First-principles data

crystal	space group	system	experiment	functional	remark	result
glassy (SiO$_{2}$)$_{0.901}$(Al$_{2}$O$_{3}$)$_{0.055}$(P$_{2}$O$_{5}$)$_{0.044}$	-	-	-	r2SCAN with HSE06's shift	a learned potential made the glass	calculated Tauc gap 7.382 eV; refractive index at 633 nm 1.481
CuAu(101) on AlPO4(10−12) (berlinite structure)	-	-	-	r2SCAN+rVV10	-	spacing 2.03 Å
Mg$_{2}$SnHg$_{2}$Se$_{5}$	R3m, #160	-	-	SCAN	-	density of states within about 0.2 eV of the Fermi level 0.153 states/eV per atom
Bi2Co2Ga2O9	Pbam	no spin	-	r2SCAN+U+rVV10	-	volume 12.1 Å³/atom
calcite-type InBO3	R-3c	(10-17) surface, ending in half a plane of InO2 over BO	-	r2SCAN	-	surface energy 1.20 J/m2
Na$_{7}$Co$_{2}$O$_{6}$	C2/c, #15	-	-	r2SCANh	-	calculated band gap 0.00 eV
CdInAsS	R3m, #160	interstitial H (H$_\text{i}$), in the growth that favours it most	-	r2SCAN+rVV10 with HSE06 band edges	-	formation energy with Fermi level at valence band top (charge +1) 0.88 eV; formation energy with Fermi level at valence band top (charge 0) 1.79 eV; formation energy with Fermi level at valence band top (charge -1) 2.93 eV
ordered Sn$_{0.5}$Ge$_{0.5}$Te	Pm, #6	Na atom occupying a Sn lattice site (Na$_\text{Sn}$)	-	a hydrogen-like model (on r2SCAN+rVV10's band mass)	a hydrogen-like estimate	defect's acceptor level, above the valence-band top 0.00 eV; defect's deepest level, from the nearer band edge 0.00 eV
MgCrN2	R-3m	(10-14) surface	-	r2SCAN	-	work function 3.96 eV
Sr3MgPtO6	R-3c	(01-12) surface, ending in O over Sr, from the bulk band edges	-	r2SCAN	-	surface electron affinity 1.56 eV
HfZr$_{6}$In$_{5}$	P2/m, #10	-	-	r2SCAN	-	states at the Fermi level per eV per atom of its element (Hf 5d) 1.08; states at the Fermi level per eV per atom of its element (Zr 4d) 1.07; states at the Fermi level per eV per atom of its element (In 5s) 0.020; states at the Fermi level per eV per atom of its element (In 5p) 0.30
NaCaVO$_{4}$	Cmcm, #63	-	volume = 13.80 Å³/atom (diffraction)	r2SCAN	-	volume 13.8 Å³/atom
body-centered cubic W (110) covered by cubic Ti$_{2}$C (110), lattice match 2	-	-	-	r2SCAN+rVV10	-	work of separation 4.41 J/m²; shortest distance across 2.19 Å
Ba$_{2}$Mg$_{6}$Au$_{3}$	P$\bar{6}$2m, #189	-	-	r2SCAN	-	interband ε2 (3 eV) 3.2; interband ε2 (5 eV) 3.8
Sb (0001) bonded to SiO$_{2}$ (0001) (quartz type)	-	-	-	r2SCAN+rVV10	this method failed a lab check: a work of adhesion's change between two substrates	work of separation 0.190 J/m²; work of adhesion (at most twice the metal's surface energy) 0.189 J/m²; contact angle 112 degrees
Fr$_{2}$LiCoF$_{6}$	C2/m, #12	-	-	r2SCAN+U	-	energy above hull 10 meV/atom; density 6.02 g/cm³; formation energy with spin-orbit coupling -2.728 eV/atom
RaCe$_{2}$CoS$_{5}$	I4/mcm, #140	-	-	r2SCAN	-	electrons per atom (filled shells, Ce 5d) 1.8; electrons per atom (filled shells, Ce 4f) 1.2; band centre from the valence band top (filled shells, Ce 4f) -0.29 eV; electrons per atom (filled shells, Co 3d) 7.4; band centre from the valence band top (filled shells, Co 3d) -3.12 eV; electrons per atom (filled shells, S 3p) 4.8
FeZrSbO6	P312	-	-	r2SCAN+U and HSE06	-	static permittivity 22.0
BaSr$_{2}$In	I4/mmm, #139	-	-	PBEsol	-	bulk modulus 16 GPa
BaSi$_{6}$N$_{8}$O	Imm2, #44	at 3 GPa	-	PBEsol	-	lowest optical phonon at the zone centre (negative if imaginary) 60.35 cm⁻¹; mean electronic relative permittivity 4.296; long-wavelength refractive index (mean over directions) 2.073
BiNb$_{2}$O$_{6}$	C2/m, #12	-	-	r2SCAN	-	shear modulus 52 GPa; Young's modulus 136 GPa
Ag5In2F12	C2/m	-	-	r2SCAN	-	bulk over shear modulus 4.65; longitudinal sound speed 2.97 km/s; transverse sound speed 1.22 km/s; mean sound speed 1.38 km/s; Debye temperature 165 K; minimum lattice thermal conductivity 0.49 W/(m K)
Ag$_{2}$SiO$_{3}$	P2$_{1}$2$_{1}$2$_{1}$, #19	p-type transport	-	HSE06 + spin-orbit coupling	-	highest power factor over relaxation time (300 K) 6.6 ×10¹⁰ W/(m K² s); highest power factor over relaxation time (600 K) 11 ×10¹⁰ W/(m K² s); highest power factor over relaxation time (900 K) 15 ×10¹⁰ W/(m K² s)
Lu$_{2}$In$_{2}$GaN$_{5}$	R$\bar{3}$m, #166	-	-	PBE0	-	calculated smallest direct gap 3.075 eV
FeGa2Al	P42/mnm	-	-	r2SCAN	-	energy of formation -0.11 eV/atom
cubic CsSnCl$_{3}$	-	-	optical gap = 2.83 eV (at room temperature, by diffuse reflectance, on a powder)	HSE06+D3(BJ)	-	calculated smallest direct gap 1.370 eV
Zr$_{2}$Au$_{3}$	P4/nmm, #129	-	-	r2SCAN	-	mean interband ε2 from 800 to 2500 nm 26
V5RhSi2	P-4m2	-	-	LDA	-	density of states within about 0.2 eV of the Fermi level 0.703 states/eV per atom
half-Heusler ScPdSb	F$\bar{4}$3m, #216	(111) face, top layer Sb, then Pd, from the bulk band edges	-	HSE06	-	surface ionization energy 4.94 eV
CHCl3	P63	at 3 GPa	-	HSE06+BSE	-	binding energy of the lowest direct exciton 2.337 eV; energy of the lowest bright exciton 4.858 eV; refractive index at 589 nm with excitons 1.827
NpRh$_{3}$	Pm$\bar{3}$m, #221	-	-	r2SCAN	-	energy of formation -0.56 eV/atom
LiGdPtGe2	I-4m2	-	-	SevenNet-l3i5 (machine-learned potential)	-	lowest optical phonon at the zone centre (negative if imaginary) 65.33 cm⁻¹